DFT (r2SCAN) gives CoGe₂ in Cmce (evaluated at temperature T = 300 K) a cubic forces at classical thermal displacements percent of harmonic of 18, a four phonon percent of heat carrying phonons scattering of 5 and a tunnelling percent of conductivity of 5.
r²SCAN+rVV10 with HSE06 band edges predicts that cubic Co₂FeAl(100) on tetragonal Cu₂ZnGeSe₄(001) (remark: this method failed a lab check: a barrier's change between two metals on one substrate) has an electron barrier of 0.39 eV and a hole barrier of 0.40 eV.
Stillinger-Weber (force field) predicts that ordered HgSe₀.₇₅S₀.₂₅ in Amm2 has a volume of 29.4 Å³/atom.
hybrid DFT (HSE06) predicts that the (011) surface of HgC4N3H5Cl2 in P21/m (ending in half a plane of Hg over H, from the bulk band edges) has a surface ionization energy of 6.94 eV.
DFT (r2SCAN) gives MgCdS2 in I-42d an electron Frohlich coupling of 0.812, an electron polaron binding of 34 meV, an electron polaron mass of 0.28 m_e, a hole Frohlich coupling of 1.88, a hole polaron binding of 79 meV and a mean longitudinal polar phonon of 41 meV.
DFT (r2SCAN) gives NaLiZnP₂O₇ in C222₁ an energy above hull of 0.0 meV/atom, a cohesive energy of 4.93 eV/atom and a density of 3.03 g/cm³.
r²SCAN+rVV10 gives Tl₉SmTe₆ in I4/m a hole mass (in the ab plane) of 0.38 m_e and a hole mass (along c) of 0.31 m_e.
PET-OMAD-S+D3(BJ) (machine-learned potential) gives BeMg₃TeS₃ in Amm2 (remark: without LO-TO splitting) a highest zone-center phonon frequency of 514 cm-1.
HSE12s gives the (100) TaNi₅ surface in C2/m (15.2 Å thick film) a density of states within about 0.2 eV of the Fermi level of 0.397 states/eV per atom.
r²SCAN+U predicts that Pb2MnReO6 in I4mm has a log moment slope with log volume of 0.27 and a hydrostatic bulk modulus of 68.4 GPa.
r²SCAN+U predicts that CsTl₂NpCl₆ in P2₁/c has a magnetisation of 0.13 T.
optPBE-vdW gives MnFe₂Si in P4₂/mmc (remark: doubtful: it includes the strain energy of another functional's geometry) a formation energy of -0.20 eV/atom.
DFT (r2SCAN) gives LaZr₂Ag in P4mm an electrons per atom (filled shells, La 5d) of 2.5, a band centre from the Fermi level (filled shells, La 5d) of -1.23 eV, an electrons per atom (filled shells, La 4f) of 0.1, a band centre from the Fermi level (filled shells, La 4f) of -0.88 eV, an electrons per atom (filled shells, Zr 4d) of 3.0 and a band centre from the Fermi level (filled shells, Zr 4d) of -1.40 eV.
In the lab, Sr2NiWO6 (I4/m) shows an ordered moment of 1.9 μB (for Ni, give or take 0.2, at 1.5 K, by neutron diffraction, on a powder). r²SCAN+U gives cubic double perovskite Sr₂NiWO₆ a largest spin moment within a sphere of 1.71 μB.
hybrid DFT (HSE06) predicts that Fe₅(TeO₃)₆Cl₂ in P1 has a sizes of the largest moments within atomic spheres (Fe) of 4.03 μB and a sizes of the largest moments within atomic spheres (O) of 0.19 μB.
DFT (r2SCAN) predicts that HfTaMo in I4mm has a unscreened plasma energy of free electrons of 5.25 eV, a least unscreened plasma energy over polarisations of 3.81 eV, a lowest plasmon of 13.84 eV, a sunlight absorbed by an opaque piece of 40 %, a daylight through a 10 nm film of 19 % and a width of hyperbolic range of 0.00 eV.
DFT (r2SCAN) predicts that ordered YMg₀.₂Zn₀.₈ in P4/mmm has a wavelength (dip in reflectance) of 400 nm and a reflectance (dip in reflectance) of 47 %.
Experiment gives unstrained SiC (R3m) a volume of 10.33 Å³/atom (diffraction). WC gives SiC in P42/mnm (+0.8% biaxial strain in the (001) plane) a volume of 11.0 Å³/atom.
r²SCAN+rVV10 predicts that HgO2 in C2/m (remark: without LO-TO splitting) has a highest zone-center phonon frequency of 861 cm-1.
DFT (r2SCAN) predicts that K₂Y₂SnS₆ in C2/m has a r2SCAN gap without the coupling of 1.82 eV.
DFT (r2SCAN) predicts that Na₄LiPa₃S₈ in R3̄m has a net magnetic moment of 0.25 μB/atom.
DFT (r2SCAN) gives TiPd4Zn2Sn in P4/mmm (remark: metallic, and in good metals electrons carry most of the heat) a bulk over shear modulus of 5.66, a longitudinal sound speed of 4.41 km/s, a transverse sound speed of 1.67 km/s, a mean sound speed of 1.89 km/s, a Debye temperature of 227 K and a minimum lattice thermal conductivity of 0.70 W/(m K).
DFT (r2SCAN) gives CaBi₂ScO₆ in R3 a field gradient Vzz (Ca) of 1.83 ×10²¹ V/m², a field gradient's asymmetry (Ca) of 0.00, a quadrupole coupling size (Ca) of 1.81 MHz, a highest NQR line (Ca) of 0.387 MHz, a field gradient Vzz (Sc) of 2.04 ×10²¹ V/m² and a field gradient's asymmetry (Sc) of 0.00.
r²SCAN+rVV10 predicts that SbAsTe3 in C2/m has a quadrupole coupling size (As) of 81.2 MHz and a highest NQR line (As) of 40.6 MHz.
r²SCAN+U gives Ag₂VO(P₂O₇) in P2₁/c (remark: not an altermagnet) a spin polarisation of a current along its best direction of 0.00 %, a largest altermagnetic splitting of 0.00 eV and a mean altermagnetic splitting of 0.000 eV.
r²SCAN+rVV10 predicts that cubic NiAl(110) on a tetragonal AgAlTe₂(110) substrate, lattice match 2 (remark: this method failed a lab check: work of separation) has a work of separation of 1.19 J/m².
hybrid DFT (HSE06) predicts that Rb3Pm2SmS6 in C2/m (remark: 4f levels left out) has a calculated least direct gap of 3.46 eV.
DFT (r2SCAN) gives Mg₂GaVO₆ in R3 (remark: signs depend on the cell's orientation) a second-harmonic coefficient (d31) of -8.62 pm/V, a second-harmonic coefficient (d22) of -3.95 pm/V, a second-harmonic coefficient (d33) of -0.29 pm/V and a second-harmonic coefficient (d11) of -0.28 pm/V.
DFT (r2SCAN) gives Ba₂In₃Ga₄Ge in P4̄m2 an interband ε2 (0.5 eV) of 43, an interband ε2 (0.75 eV) of 31, an interband ε2 (1 eV) of 32, an interband ε2 (1.25 eV) of 26, an interband ε2 (1.5 eV) of 27 and an interband ε2 (2 eV) of 23.
DFT (r2SCAN) gives the (101) tetragonal Heusler Rh₂FeSb surface (top layer half a layer of Fe, then Rh) an outer atoms move out from slab middle (Fe) of -0.28 Å.
DFT (r2SCAN) gives Fe5Rh in P4/mmm a nearest neighbours (Fe–Fe) of 2.49 Å and a nearest neighbours (Fe–Rh) of 2.57 Å.
r²SCAN+rVV10 gives C₁₀H₈ClMnN₃O₂ in P1̄ a mean Bader basin volume (Mn) of 12.1 Å³, a mean Bader basin volume (C) of 9.5 Å³, a mean Bader basin volume (O) of 16.9 Å³, a mean Bader basin volume (N) of 11.9 Å³, a mean Bader basin volume (H) of 6.0 Å³ and a mean Bader basin volume (Cl) of 34.3 Å³.